PBEsol gives zinc-blende CdTe a mean linear thermal expansivity at room temperature of 5.264 ppm/°C, a Grüneisen coefficient at a temperature of 300 K of 0.558, a Cp(300 K) of 48.82 J/(mol K) and a S(298.15 K) of 95.02 J/(mol K). When CdTe (F-43m) is measured, the linear thermal expansion coefficient is 4.9 10⁻⁶/K (zincblende, average), the Grüneisen parameter is -0.85 (zincblende, low-temperature limit, from thermal expansion), the heat capacity is 50 J/(mol K) (298 K, calorimetry) and the standard entropy is 100.4 J/(mol K) (298 K).
PBE predicts that B1 CsH (remark: doubtful) has a mean linear thermal expansivity at room temperature of 44.40 ppm/°C, a Grüneisen coefficient at a temperature of 300 K of 1.172, a Cp(300 K) of 43.18 J/(mol K) and a S(298.15 K) of 74.44 J/(mol K). In experiments on it, the heat capacity is 40.6 J/(mol K) (298 K).
PBEsol gives Sr6SnPbO2 (Fm-3m) a mean linear thermal expansivity at room temperature of 15.66 ppm/°C, a Grüneisen coefficient at a temperature of 300 K of 1.511, a Cp(300 K) of 242.8 J/(mol K) and a S(298.15 K) of 399.1 J/(mol K).
PBEsol gives hexagonal close-packed Na (remark: doubtful) a mean linear thermal expansivity at room temperature of 50.68 ppm/°C, a c-axis coefficient of thermal expansion (CTE) at room temperature of 56.92 ppm/°C, a Grüneisen coefficient at a temperature of 300 K of 1.120 and a Cp(300 K) of 26.11 J/(mol K). In the lab, Na (Im-3m) shows a Grüneisen parameter of 1.25 (293 K, from expansion). In the lab, Na (bcc, Im-3m) shows a linear thermal expansion coefficient of 70 10⁻⁶/K (298 K), a linear thermal expansion coefficient of 71 10⁻⁶/K (293 to 373 K) and a heat capacity of 28.24 J/(mol K) (298 K).
PBEsol predicts that Al (Fm-3m) (at 3 GPa) has a mean linear thermal expansivity at room temperature of 15.91 ppm/°C, a Grüneisen coefficient at a temperature of 300 K of 1.913, a Cp(300 K) of 23.30 J/(mol K) and a S(298.15 K) of 25.18 J/(mol K). In experiments on Al (Fm-3m) at ambient pressure, the Grüneisen parameter is 2.17 (293 K, from expansion), the heat capacity is 24.2 J/(mol K) (293 K) and the standard entropy is 6.769 cal/(mol K) (298.1 K, low-temperature calorimetry). In experiments on Al (fcc, Fm-3m) at ambient pressure, the linear thermal expansion coefficient is 23.6 10⁻⁶/K.
PBEsol gives body-centered cubic Ba a mean linear thermal expansivity at room temperature of 17.62 ppm/°C, a Grüneisen coefficient at a temperature of 300 K of 0.665, a Cp(300 K) of 25.99 J/(mol K) and a S(298.15 K) of 62.60 J/(mol K). In experiments on Ba (Im-3m), the linear thermal expansion coefficient is 19 10⁻⁶/K (bcc, 293 K), the Grüneisen parameter is 0.86 (bcc), the heat capacity is 28.1 J/(mol K) (298.15 K, evaluated compilation) and the standard entropy is 62.42 J/(mol K) (single crystal, 298.15 K).
PBEsol gives rock-salt NaCl (Fm-3m) a mean linear thermal expansivity at room temperature of 37.95 ppm/°C, a Grüneisen coefficient at a temperature of 300 K of 1.644, a Cp(300 K) of 50.50 J/(mol K) and a S(298.15 K) of 71.86 J/(mol K). In experiments on it, the linear thermal expansion coefficient is 40.39 10⁻⁶/K (313 K), the Grüneisen parameter is 1.63 (derived from expansion, compressibility and heat capacity), the heat capacity is 49.8 J/(mol K) (rock salt, 273 K) and the standard entropy is 72.38 J/(mol K) (298 K).
PBEsol predicts that CsCl-type RuSi (Pm-3m) has a mean linear thermal expansivity at room temperature of 7.786 ppm/°C, a Grüneisen coefficient at a temperature of 300 K of 2.185, a Cp(300 K) of 44.72 J/(mol K) and a S(298.15 K) of 46.50 J/(mol K).
PET-OMAD-S (machine-learned potential) predicts that B2AsN (P-4m2) has a mean linear thermal expansivity at room temperature of 5.576 ppm/°C, a Grüneisen coefficient at a temperature of 300 K of 1.219, a Cp(300 K) of 61.68 J/(mol K) and a S(298.15 K) of 47.44 J/(mol K).
PBEsol predicts that Hf (Fm-3m) has a mean linear thermal expansivity at room temperature of 7.609 ppm/°C, a Grüneisen coefficient at a temperature of 300 K of 1.258, a Cp(300 K) of 25.77 J/(mol K) and a S(298.15 K) of 48.41 J/(mol K). Experiment gives Hf (P63/mmc) a Grüneisen parameter of 1 and a standard entropy of 43.58 J/(mol K) (298 K). Experiment gives Hf (hcp, P63/mmc) a heat capacity of 26.2 J/(mol K) (298 K). Experiment gives Hf (hexagonal, P63/mmc) a linear thermal expansion coefficient of 6 10⁻⁶/K.
PET-OMAD-S (machine-learned potential) predicts that L12 Ti3Al (Pm-3m) has a mean linear thermal expansivity at room temperature of 9.787 ppm/°C, a Grüneisen coefficient at a temperature of 300 K of 1.287, a Cp(300 K) of 92.80 J/(mol K) and a S(298.15 K) of 113.16 J/(mol K). In the lab, Ti3Al (P63/mmc) shows a linear thermal expansion coefficient of 12 10⁻⁶/K (296 to 1273 K).
LDA gives NaCl-type SrTe a mean linear thermal expansivity at room temperature of 14.16 ppm/°C, a Grüneisen coefficient at a temperature of 300 K of 1.434, a Cp(300 K) of 49.74 J/(mol K) and a S(298.15 K) of 89.56 J/(mol K).
PET-OMAD-S (machine-learned potential) gives CsCl-type MgRh (Pm-3m) a mean linear thermal expansivity at room temperature of 12.56 ppm/°C, a Grüneisen coefficient at a temperature of 300 K of 1.776, a Cp(300 K) of 46.36 J/(mol K) and a S(298.15 K) of 58.06 J/(mol K).
PBEsol predicts that Pd (Fm-3m) has a mean linear thermal expansivity at room temperature of 10.27 ppm/°C, a Grüneisen coefficient at a temperature of 300 K of 2.233, a Cp(300 K) of 25.59 J/(mol K) and a S(298.15 K) of 35.71 J/(mol K). Experiment gives it a linear thermal expansion coefficient of 11.76 10⁻⁶/K (fcc, 293 K), a Grüneisen parameter of 2.28, a heat capacity of 26.3 J/(mol K) (273 to 373 K, mean over range) and a standard entropy of 37.57 J/(mol K) (298.15 K).
PBEsol predicts that rock-salt LiCl has a mean linear thermal expansivity at room temperature of 40.94 ppm/°C, a Grüneisen coefficient at a temperature of 300 K of 1.855, a Cp(300 K) of 48.98 J/(mol K) and a S(298.15 K) of 57.30 J/(mol K). Measurements on LiCl (Fm-3m) find a linear thermal expansion coefficient of 44.8 10⁻⁶/K (crystallites supported on Dy2O3/MgO catalyst, from shift of d-values below melting, high-temperature XRD), a Grüneisen parameter of 1.821 (rock salt, 295 K, from measured expansion, bulk modulus and Cp, ultrasonic pulse), a heat capacity of 48.03 J/(mol K) (298.15 K) and a standard entropy of 59.3 J/(mol K) (powder, 298.15 K, low-temperature calorimetry).
PET-OMAD-S (machine-learned potential) gives rock-salt ScSe a mean linear thermal expansivity at room temperature of 9.771 ppm/°C, a Grüneisen coefficient at a temperature of 300 K of 1.412, a Cp(300 K) of 47.54 J/(mol K) and a S(298.15 K) of 65.24 J/(mol K).
PET-OMAD-S (machine-learned potential) gives B2 MgAg (Pm-3m) (10 GPa) a mean linear thermal expansivity at room temperature of 13.01 ppm/°C, a Grüneisen coefficient at a temperature of 300 K of 1.844, a Cp(300 K) of 47.00 J/(mol K) and a S(298.15 K) of 64.80 J/(mol K). Measurements on MgAg (Pm-3m) at ambient pressure find a heat capacity of 50.2 J/(mol K) (298 K). Measurements on MgAg (Pm-3m) at ambient pressure find a linear thermal expansion coefficient of 21 10⁻⁶/K (293 K).
PBEsol gives rock-salt InN (Fm-3m) a mean linear thermal expansivity at room temperature of 11.71 ppm/°C, a Grüneisen coefficient at a temperature of 300 K of 2.241, a Cp(300 K) of 43.54 J/(mol K) and a S(298.15 K) of 48.54 J/(mol K). In experiments on InN (hexagonal, P63mc), the standard entropy is 43.5 J/(mol K) (298 K). In experiments on InN (wurtzite, P63mc), the linear thermal expansion coefficient is 3.8 10⁻⁶/K (298 K) and the heat capacity is 41.8 J/(mol K) (300 K).
PBEsol predicts that rock-salt KBr (Fm-3m) has a mean linear thermal expansivity at room temperature of 40.05 ppm/°C, a Grüneisen coefficient at a temperature of 300 K of 1.613, a Cp(300 K) of 51.90 J/(mol K) and a S(298.15 K) of 96.36 J/(mol K). Experimentally, it has a linear thermal expansion coefficient of 38.5 10⁻⁶/K (rocksalt), a Grüneisen parameter of 1.49 (high-temperature limit, thermal expansion data), a heat capacity of 52.4 J/(mol K) (300 K) and a standard entropy of 95.9 J/(mol K) (298.15 K, evaluated compilation).
PBEsol predicts that GeC7 (P-43m) has a mean linear thermal expansivity at room temperature of 2.152 ppm/°C, a Grüneisen coefficient at a temperature of 300 K of 0.903, a Cp(300 K) of 82.08 J/(mol K) and a S(298.15 K) of 44.976 J/(mol K).
LDA gives zinc-blende BP (F-43m) a mean linear thermal expansivity at room temperature of 2.819 ppm/°C, a Grüneisen coefficient at a temperature of 300 K of 0.700, a Cp(300 K) of 29.00 J/(mol K) and a S(298.15 K) of 19.402 J/(mol K). In the lab, it shows a linear thermal expansion coefficient of 3.6 10⁻⁶/K (300 K), a heat capacity of 29.6 J/(mol K) (300 K) and a standard entropy of 27 J/(mol K).
PET-OMAD-S (machine-learned potential) predicts that MgZn3Se4 (P-43m) has a mean linear thermal expansivity at room temperature of 6.436 ppm/°C, a Grüneisen coefficient at a temperature of 300 K of 0.662, a Cp(300 K) of 188.64 J/(mol K) and a S(298.15 K) of 286.08 J/(mol K).
PBEsol predicts that Hf2SiGeS2 (P-4m2) has a mean linear thermal expansivity at room temperature of 8.314 ppm/°C, a Grüneisen coefficient at a temperature of 300 K of 1.581, a Cp(300 K) of 136.38 J/(mol K) and a S(298.15 K) of 162.84 J/(mol K).
PET-OMAD-S (machine-learned potential) gives CsCl-type CsBr (Pm-3m) (8 GPa) a mean linear thermal expansivity at room temperature of 14.33 ppm/°C, a Grüneisen coefficient at a temperature of 300 K of 1.609, a Cp(300 K) of 49.88 J/(mol K) and a S(298.15 K) of 90.86 J/(mol K). As measured, CsBr (Pm-3m) at ambient pressure has a linear thermal expansion coefficient of 47.9 10⁻⁶/K (293 to 323 K), a Grüneisen parameter of 2 (283 K), a heat capacity of 51.76 J/(mol K) (298 K) and a standard entropy of 112 J/(mol K) (298 K).